formula	symmetry	system	expt.	method	remark	result
AlCdAsSe	No. 160	Cd-site vacancy (V_{Cd})	-	r²SCAN+rVV10 with HSE06 band edges	further charges may be stable	unpaired electrons (charge -1) 1; unpaired electrons (charge -2) 0.00
Sn2AuPd6	No. 12	-	-	r2SCAN	-	plasma frequency 5.93 eV; rms Fermi velocity 8.07 ×10⁵ m/s; resistivity times mean free path 11.6 ×10⁻¹⁶ Ω m²; lowest plasma frequency 4.57 eV; highest plasma frequency 6.75 eV; resistivity times mean free path along best axis 9.17 ×10⁻¹⁶ Ω m²
Sn2Hg3Se2Te3	C2/m	-	-	PET-OMAD-S (machine-learned potential)	-	lowest optical phonon at the zone centre (negative if imaginary) 25.64 cm⁻¹
VNb2TeSe8	No. 11	double counting: fixed, bands: pbesol, kelvin: 600	-	PBEsol+DMFT at 600 K with a fixed double counting	-	magnetic ions' share of the states at the poorer edge of the gap by DMFT, taken as 0 if there is no gap or a wide band sets it 0.00 %
Hg3O2Cl2	No. 14	electrons as charge carriers	-	HSE06 with spin–orbit coupling	-	highest power factor over relaxation time (300 K) 2.1 ×10¹⁰ W/(m K² s); highest power factor over relaxation time (600 K) 5.8 ×10¹⁰ W/(m K² s); highest power factor over relaxation time (900 K) 10 ×10¹⁰ W/(m K² s)
1L-HfNBr/1L-SnS	-	-	-	r²SCAN+rVV10 with HSE06 band edges	this method failed a lab check: barrier for holes	hole barrier from the lower sheet into the upper 1.954 eV
MnY6Te2	No. 189	-	-	r2SCAN	-	formation energy -0.71 eV per atom
Ga3Ti10Sb3	No. 189	-	-	r2SCAN	-	absorption of a small sphere in water (400 to 700 nm) 17 μm²/μm³; absorption of a small sphere in water (700 to 1350 nm) 4.5 μm²/μm³
Al8Pd3Ca3	No. 12	-	-	r2SCAN	-	bulk modulus 84 GPa
Zn6Ru2Ge	No. 12	-	-	r2SCAN	-	electrons per atom (filled shells, Ge 4p) 3.1; band centre from the Fermi level (filled shells, Ge 4p) -4.84 eV
ZnF3	Pm-3m	-	-	r2SCAN	-	theoretical band gap 0.00 eV
LuMoO4	C2/c	-	-	r²SCAN+U	-	isochoric specific heat at 298 K 0.339 J/(g K)
silicon tetrafluoride	No. 15	+1% equibiaxial strain in (001)	-	HSE06+D3	-	theoretical smallest direct gap 10.29 eV; energy relative to the unstrained cell -0.196 meV/atom; mean in-plane stress, positive in tension 0.171 GPa
Gd2Ti2O7	Fd-3m	-	band gap 3.5 eV (cubic pyrochlore), density 6660 kg/m³, or 6.66 g/cm³	HSE06	-	theoretical least direct gap 4.54 eV; density 6.62 g/cm³; energy above competing phases 2 meV/atom
Ag3GdP2S8	No. 15	-	-	r2SCAN	-	energy above hull 0.0 meV/atom; cohesive energy 3.75 eV/atom; density 4.23 g/cm³
Ag2ZnAlF7	Imma	-	-	r2SCAN	-	theoretical band gap 2.26 eV
Np2Tl3NaS6	No. 12	-	-	r²SCAN+rVV10 shifted to the HSE06 gap	-	refractive index at long wavelengths 2.66; electronic permittivity 7.07; refractive index at 589 nm 2.99; birefringence at long wavelengths 0.208; birefringence at 589 nm 0.278; onset of direct absorption at 1 per μm 1.90 eV
Cr2ThGe2	No. 139	-	-	MACE-MPA-0 (machine-learned potential)	without LO-TO splitting	highest zone-center phonon 251 cm⁻¹
lacunar spinel Mo4AlS8	No. 216	(100) face, top layer 4 S, then 2 Mo, from the bulk band edges	-	r2SCAN	-	surface electron affinity 5.00 eV
hexagonal Zr(0001) deposited on apatite Ca5P3O12F(0001)	-	-	-	r²SCAN+rVV10	-	shortest distance across 2.19 Å; interface dipole 1.78 eV
Ti4SiC3 MAX phase	-	-	-	isotropic Eliashberg theory in PBEsol	-	superconducting temperature by isotropic Eliashberg theory 0.4 K
Y5Cu4Al	P4/mmm	-	-	r2SCAN	-	density of states within about 0.2 eV of the Fermi level 0.585 states/eV per atom; shear modulus (Hill average) 36.88 GPa; Young's modulus (Hill average) 94.56 GPa; elastic constant C11 114.9 GPa; elastic constant C12 49.14 GPa; elastic constant C13 52.71 GPa
LaTeF	P4/nmm	-	-	r2SCAN	-	formation energy -3.02 eV per atom
TiGa2O2	No. 20	-	-	r2SCAN	-	volume 14.2 Å³ per atom
Ru2CeSi2	No. 139	-	-	PBEsol	-	formation energy -0.87 eV per atom
yttrium aluminum garnet (YAG)	-	-	highest zone-centre phonon 857 cm⁻¹ (garnet, powder, 300 K, Raman spectroscopy)	PBEsol	without LO-TO splitting	highest zone-center phonon 847 cm⁻¹
TaLaBa2O6	No. 12	self-trapped hole (STH)	-	r2SCAN	-	trapping energy 0.68 eV; level above valence band 2.08 eV; distortion energy 1.40 eV
zinc telluride	No. 216	-1.6% uniaxial strain parallel to [111]	-	PBEsol	-	lowest optical phonon at the zone centre (negative if imaginary) 183.5 cm⁻¹
C6H4Cl2O2S	No. 14	-	-	r²SCAN+rVV10	-	energy above hull 354 meV/atom; cohesive energy 4.66 eV/atom; density 1.86 g/cm³
Ca4Al4P4CN3	I4mm	-	-	PBEsol	-	lowest optical phonon at the zone centre (negative if imaginary) -26.96 cm⁻¹
Ru	R-3m	(0001) surface, 10.7 Å film	-	rev-vdW-DF2	-	density of states within about 0.2 eV of the Fermi level 1.104 states/eV per atom
AlCuSc2	No. 123	-	-	vdW-DF2	-	formation energy -0.41 eV per atom